First-principles data

[DFT-PBEsol] AlB2-type lutetium diboride: DOS within ~0.4 eV of E_F = 0.291 states/eV per atom, Voigt–Reuss–Hill shear modulus = 185.9 GPa, Hill Young's modulus E_H = 419.4 GPa, elastic constant C11 = 453.3 GPa, elastic constant C12 = 50.86 GPa, elastic constant C13 = 78.93 GPa
[WC] hexagonal elemental bismuth (space group P63/mmc, #194): DOS within ~0.4 eV of E_F = 0.620 states/eV per atom
[DFT (LDA)] cubic Ti4CN3 (space group Pm-3m, #221): DOS within ~0.4 eV of E_F = 0.343 states/eV per atom, mixing enthalpy with respect to Fm-3m TiC and Fm-3m TiN = -27.50 meV/atom
[DFT (LDA)] hexagonal tungsten mononitride (space group P63mc, #186) (remark: doubtful: the average over energy may be far from the value at the Fermi level itself, and can even change the other way): DOS within ~0.4 eV of E_F = 0.383 states/eV per atom
[DFT-PBEsol] rock-salt titanium(IV) carbide: DOS within ~0.4 eV of E_F = 0.161 states/eV per atom, Voigt–Reuss–Hill shear modulus = 186.4 GPa, Hill Young's modulus E_H = 453.5 GPa, elastic constant C11 = 549.5 GPa, elastic constant C12 = 124.9 GPa, elastic constant C44 = 170.9 GPa [expt.: shear modulus = 186 GPa (face centered cubic), Young's modulus = 430 GPa (298 K), C11 = 500 GPa, C12 = 113 GPa, C44 = 175 GPa (cubic, single crystal, 298 K)]
[DFT-PBE] fcc platinum, B_i[0], 27-atom cell (remark: doubtful): DOS within ~0.4 eV of E_F = 1.345 states/eV per atom
[DFT (LDA)] Ti8Si5Ge3 (space group Pm), +2% biaxial strain in the (001) plane: DOS within ~0.4 eV of E_F = 0.628 states/eV per atom
[DFT-PBEsol] orthorhombic W2CrS6O3 (space group Cmmm, #65), on the lattice of W2MoS6O3 (remark: doubtful): DOS within ~0.4 eV of E_F = 0.672 states/eV per atom
[DFT-r2SCAN] monoclinic Hf2Mo2S3Te5 (space group Pm, #6): DOS within ~0.4 eV of E_F = 0.337 states/eV per atom
[vdW-DF-cx] tetragonal ditantalum silicide (space group I4/mcm, #140), Sn_Si, 25% Sn: DOS within ~0.4 eV of E_F = 0.601 states/eV per atom
[DFT-PBEsol] ullmannite-type PdSbS (space group P213, #198): DOS within ~0.4 eV of E_F = 0.406 states/eV per atom, Voigt–Reuss–Hill shear modulus = 38.70 GPa, Hill Young's modulus E_H = 103.5 GPa, elastic constant C11 = 174.2 GPa, elastic constant C12 = 72.19 GPa, elastic constant C44 = 32.13 GPa
[MS2] cubic Zr3ScN4 (space group Pm-3m, #221) (remark: doubtful): DOS within ~0.4 eV of E_F = 0.268 states/eV per atom
[DFT-PBE] fcc iridium: DOS within ~0.4 eV of E_F = 0.999 states/eV per atom
[DFT-r2SCAN] tetragonal Ru2AlSi (space group P4/mmm, #123), 1 + 1 superlattice (remark: doubtful): DOS within ~0.4 eV of E_F = 0.370 states/eV per atom
[LAK] β-elemental tin (space group I41/amd, #141): DOS within ~0.4 eV of E_F = 0.425 states/eV per atom
[PW91] monoclinic CuHfZr (space group C2/m, #12): DOS within ~0.4 eV of E_F = 0.988 states/eV per atom